Calculated properties

O6P2Sn (space group Pbca) by r2SCAN+rVV10 -> hole effective mass along [100] 2.9 m_0, hole effective mass along the b axis 5.3 m_0, hole effective mass along c 16 m_0
Bi2Ga2Y5 (space group Cmce) by r2SCAN+rVV10 -> bulk modulus B 65 GPa
Au4Ca2CuGa3 (space group P-4m2) by DFT (r2SCAN) -> ħω_p 5.60 eV, rms Fermi velocity ⟨v_F²⟩^(1/2) 7.78 ×10⁵ m/s, interconnect figure of merit ρλ 12.6 ×10⁻¹⁶ Ω m², lowest Drude plasma frequency 4.67 eV, maximum Drude plasma frequency 6.02 eV, figure of merit ρλ along the optimal transport axis 10.6 ×10⁻¹⁶ Ω m²
Ba4Ga2Mg3 (space group C2/m) by DFT (r2SCAN) -> magnetization 0.021 T, DOS spin polarization at EF 6 %
Cu2NbSn4Ti (space group P4mm) by DFT (r2SCAN) -> density of electronic states at εF 0.30 per eV per atom
AgIr2La4 (space group R-3m) by r2SCAN+rVV10 -> V/N 31 Å^3/atom
BeMgP4Si2 (space group I-4) by DFT (LDA) -> hole effective mass (harmonic mean over directions) 0.367 m_0, Voigt–Reuss–Hill shear modulus 47.78 GPa, isotropic Young's modulus in the Voigt–Reuss–Hill (VRH) scheme 121.7 GPa, Γ-point frequency of the computational cell's topmost phonon branch 534.4 1/cm, VRH Poisson's ratio 0.274, polycrystalline longitudinal sound velocity 7.944 km s⁻¹
SSeSn (space group C2/c), nanosheet, 1 layer by HSE06+D3 -> cleaving energy 0.2 J/m^2
Cs6InSb3 (space group P21/m) by r2SCAN+rVV10 -> volumetric mass density 4.71 g/cc, E_compound − E_competing phases -45 meV/atom, atomisation energy per atom 2.21 eV/atom
Li2ZnHfS4 (space group P-42m) by BLYP -> V/N 23 Å^3/atom
Sc4C2F3 (space group P-3m1) by r2SCAN+rVV10 -> Sc 3d PDOS per atom integrated over occupied states 1.6, centre of gravity of the occupied Sc 3d states with respect to the Fermi energy -3.76 eV, C 2p PDOS per atom integrated over occupied states 3.5, centre of gravity of the occupied C 2p states with respect to the Fermi energy -2.94 eV, F 2p PDOS per atom integrated over occupied states 5.6, centre of gravity of the occupied F 2p states with respect to the Fermi energy -8.23 eV
Ge2Ni2ScSi (space group I4/mmm) by DFT (r2SCAN) -> E_f -0.6 eV/atom
AgCeKS3 (space group Cmcm) by r2SCAN+rVV10 -> hole effective mass along [100] 1.3 m_0, hole effective mass along c 2.7 m_0, hole effective mass along the b axis 6.5 m_0
SnZr (space group Cmcm) by hybrid DFT (HSE06) (remark: doubtful: it includes the strain energy of another functional's geometry) -> E_f -0.5 eV/atom
FeO (space group C2/c) by r2SCAN+U -> V/N 11 Å^3/atom; vs experimental value: FeO (R-3m): volume 10.07 Å³/atom (8 K, diffraction)
BaMn2(PO4)2 (space group R-3) by r2SCAN+U -> second-order elastic constant C15 -1.4 GPa